TaO(PO₄) in Imm2; hybrid DFT (HSE06); E_form -2.66 eV atom⁻¹
indium gallium oxide InGa₃O₆ in R3; a calculation of effective masses (r²SCAN on HSE06's structure, without spin-orbit coupling); hole effective mass in the lightest direction 2.33 m₀; maximum eigenvalue of the hole effective-mass tensor 2.47 m₀; energy separation to the next band at the valence band maximum 0.21 eV; smallest vertical gap to the next band up among states near the conduction band edge 3.58 eV; minimum splitting between the top two valence bands near the VBM 0.05 eV
La-Hf-Zn compound LaHf₄Zn₈ in P4/mmm; DFT (r2SCAN); calculated band gap 0.00 eV
ilmenite-type MgSnO₃ in R3̄; hybrid DFT (HSE06); E_form -2.13 eV atom⁻¹
Ru-Ir compound RuIr in R3̄m; DFT (r2SCAN); mass per unit volume 17.58 g/cm³; ΔE vs. competing phases 40 meV atom⁻¹; cohesive energy 6.72 eV atom⁻¹; N(E_F) 0.81 per eV per atom
magnesium zinc oxide MgZn₂O₃ in P3m1; DFT-PBEsol; K_0 137 GPa
CsPaS3 in R-3m; r²SCAN+rVV10; mass per unit volume 4.74 g/cm³; ΔE vs. competing phases 47 meV atom⁻¹; cohesive energy 5.17 eV atom⁻¹
As2Sb2SeTe2S3, sheet; PBEsol+D3(BJ) (remark: doubtful); ionization energy 5.14 eV
GaN, doped with 10^15.3 cm⁻³ Mg, grown at 1090 °C with anion share 1 and 10^0 bar of hydrogen, annealed at 950 °C; HSE (33% exact exchange) (remark: hydrogen from H2 or its compound with the anion, whichever gives it the lower chemical potential); acceptor ionization energy E_A 0.461 eV
MnFeAsO₆ in P4̄2₁m; r²SCAN+U; net spin moment 0.00 μB/atom
MoSi₃C₄ in P3m1; rSCAN; calculated band gap 0.00 eV
Re3Be2Si4 in C2; DFT (r2SCAN); mass per unit volume 10.54 g/cm³; cohesive energy 5.83 eV atom⁻¹; N(E_F) 0.24 per eV per atom
Rh-Pt-Ru-Al compound RhPtRuAl₃ in P4mm; DFT-PBE; calculated band gap 0.00 eV
BaSr(TeO₃)₂ in P1; DD-r²SCANH with spin-orbit coupling; calculated band gap 6.07 eV
VOBr₂ in Imm2; DFT-PBE; E_form -1.42 eV atom⁻¹
LuCu3Se2I2 in R3m; hybrid DFT (HSE06); average volume per atom 25.3 Å³ per atom
defect stannite ZnIn₂Se₄; r²SCAN+rVV10; net spin moment 0.00 μB/atom
BaAlBO₃F₂ in P6̄2c, ε_biax = -0.5% in the (0001) plane; PBE0@PBE; calculated direct gap E_g,dir 9.204 eV; vs experiment: unstrained BaAlBO3F2 (P-62c): optical gap = 7.52 eV (UV absorption edge)
1T'''-MoS2 in P31m; hybrid DFT (HSE06); calculated band gap 1.01 eV
barium chromium selenide BaCrSe₂ in Cmcm; DFT (r2SCAN); calculated minimum direct band gap 1.49 eV
strontium manganese technetium oxide Sr₂MnTcO₆ in I4/mmm; r²SCAN+U; maximum on-site magnetic moment 3.22 μ_B; saturation magnetisation μ_0M_s 0.19 T; unsigned degree of spin polarisation at E_F 93 %; magnetic energy difference ΔE = E_other − E_FM (lowest-energy other order) -156.2 meV per magnetic atom
niobium nickel phosphide Nb₅Ni₄P₄ in I4/m; r²SCAN+rVV10; E_form -0.95 eV atom⁻¹
LaB6 in Pm-3m, -2.4% biaxial strain in the (001) plane; DFT-PBE; D(E) averaged from about 0.2 eV below to about 0.2 eV above E_F 0.126 states/eV per atom; E_strain 19.52 meV atom⁻¹; mean in-plane stress σ_∥ (positive = tensile) -13.22 GPa
TiSiC₂ in P3m1, +2% [0001] uniaxial strain, lateral dimensions fixed; GLLB-SC (remark: doubtful); harmonic average of the effective mass of holes over crystal directions 0.619 m₀
CuAu-ordered InGaP2 in P-4m2; DFT (LDA); m_e* 0.09 m₀; vs experiment: InGaP2 (alloy, F-43m): electron mass = 0.092 m_e (film, optically detected cyclotron resonance)
barium nickel oxide Ba₃NiO₄ in R3c; r²SCAN+U (remark: the magnetic order is undecided); maximum on-site magnetic moment 1.47 μ_B; saturation magnetisation μ_0M_s 0.16 T; magnetic energy difference ΔE = E_other − E_FM (lowest-energy other order) 0.0 meV per magnetic atom
rubidium aluminum fluoride RbAlF₄ in P4/mbm; DFT (r2SCAN); mass per unit volume 3.81 g/cm³; ΔE vs. competing phases -19 meV atom⁻¹; cohesive energy 4.95 eV atom⁻¹
titanium niobium carbide TiNbC₂ in R3̄m; PBEsol with the coupling to phonons; electronic specific heat coefficient γ 4.39 mJ/(mol K²)
AlPS₄ in P222; hybrid DFT (HSE06); calculated band gap 3.67 eV
lithium silver fluoride Li₄AgF₅ in C2/m; DFT (r2SCAN); mass per unit volume 3.92 g/cm³; ΔE vs. competing phases 50 meV atom⁻¹; cohesive energy 4.07 eV atom⁻¹
V₂W₂GeC₃ in P6̄m2; DFT (r2SCAN); E_form -0.27 eV atom⁻¹
Ni-Bi compound NiBi₂ in C2/m; r²SCAN+rVV10; mass per unit volume 10.98 g/cm³; ΔE vs. competing phases 46 meV atom⁻¹; cohesive energy 3.29 eV atom⁻¹; N(E_F) 0.59 per eV per atom